Compound & Symmetry & System & Theory & Remark & Result & experiment \\
\hline
orthorhombic AlLa & Cmcm & tin substitutional on aluminum (10-fold site), 1 in 16 & DFT-r2SCAN & - & lattice parameter a 9.486 Å; b-axis length 7.815 Å; cell length c 5.785 Å; average nearest-neighbor distance at the 2-coordinate dopant site 2.880 Å; change in average atomic volume 0.851 % & - \\
cubic Au$_4$Si & Im-3m & - & DFT-r2SCAN & - & n(Au 5d) per atom summed over filled states 9.7; band center ε_5d − E$_F$ of occupied Au states -4.26 eV; n(Si 3p) per atom summed over filled states 3.4; band center ε_3p − E$_F$ of occupied Si states -4.25 eV & - \\
orthorhombic Bi$_3$SbS$_6$ & Cmc2$_1$ & - & r²SCAN+rVV10 & - & electron effective mass m* 0.73 m_0 & - \\
cubic HfAg$_3$F$_8$ & Pm-3m & - & DFT-r2SCAN & - & real part of the dielectric function at 633 nm 2.8; imaginary part of the dielectric function at 633 nm 0.01 & - \\
karrooite (Ti$_2$MgO$_5$) & Cmcm & - & vdW-DF3-opt2 & - & G$_{iso}$ 73.8 GPa; tensile modulus (isotropic) 193 GPa; ν (polycrystalline) 0.310; C11 316 GPa; C12 152 GPa; C13 107 GPa & Young's modulus 241 GPa (polycrystal) \\
tetragonal NiFr$_2$F$_4$ & I4/mmm & - & r²SCAN+U shifted to the HSE06 gap & - & lowest photon energy with direct absorption coefficient α$_{dir}$ ≥ 1 μm⁻¹ 6.08 eV; calculated onset energy in excess of the band gap E$_g$ 0.11 eV; lowest photon energy with direct absorption coefficient α$_{dir}$ ≥ 10 μm⁻¹ 6.14 eV; coefficient of direct absorption for 589 nm light 0.00 per μm; ideal PCE at 0.5 μm absorber thickness (direct transitions only) 0.0 % & - \\
monoclinic InCuBaF$_7$ & C2/c & - & r²SCAN+U & - & hull distance 9 meV per atom; mass per unit volume 5.25 g cm⁻³ & - \\
cubic TiSrO$_3$ & Pm-3m & - & DFT-PBEsol & - & mean atomic volume 12 Å3/atom & volume 11.85 Å³/atom (diffraction) \\
orthorhombic CoCu$_2$O$_3$ & Pmmn & - & r²SCAN+U & - & electron effective mass m* 3.60 m_0 & - \\
hexagonal Zr$_4$InC$_2$Bi & P-6m2 & - & DFT-r2SCAN & - & N(E$_F$) including spin-orbit coupling 0.28 per eV per atom & - \\
Zn2ScO2(PO4) & C2/c & - & DFT-r2SCAN & - & P–O nearest-neighbor distance 1.52 Å; Zn–O nearest-neighbor distance 1.91 Å; Sc–O nearest-neighbor distance 2.11 Å & - \\
MgZrCo & Cmcm & at 6 GPa & DFT-PBEsol & - & lowest ω$_{opt}$(Γ) (< 0 if imaginary) 100.1 cm-1 & - \\
trigonal ordered RbNaSnSbBr$_{0.5}$Cl$_{0.5}$ & P-3m1 & - & derived from AMSET without the carriers' screening of phonons (r²SCAN's bands fitted to HSE06's, with spin-orbit coupling), and from the phonons' Boltzmann equation (r²SCAN+rVV10) & - & figure of merit zT at 600 K and optimal electron doping, with κ$_l$ scaled from its 300 K value 1.25 & - \\
tetragonal InNi$_2$Gd$_2$ & P4/mbm & - & LDA+U+SOC & - & net magnetization 2.8 μ_B/atom & - \\
tetragonal ordered Hf$_3$In$_{0.5}$Ga$_{0.5}$ & P4/mmm & - & DFT-r2SCAN & - & average Bader volume of Hf 19.4 Å^3; average Bader volume of In 26.0 Å^3; average Bader volume of Ga 22.9 Å^3 & - \\
monoclinic V$_5$RbS$_8$ & Cm & - & r²SCAN+U and HSE06 & signs depend on the cell's orientation & piezoelectric constant e$_{31}$ 0.14 C/m2; piezoelectric constant e$_{32}$ 0.00 C/m2; piezoelectric constant e$_{33}$ -0.02 C/m2; piezoelectric constant e$_{34}$ -0.04 C/m2; piezoelectric constant e$_{35}$ 0.13 C/m2; piezoelectric constant e$_{36}$ 0.13 C/m2 & - \\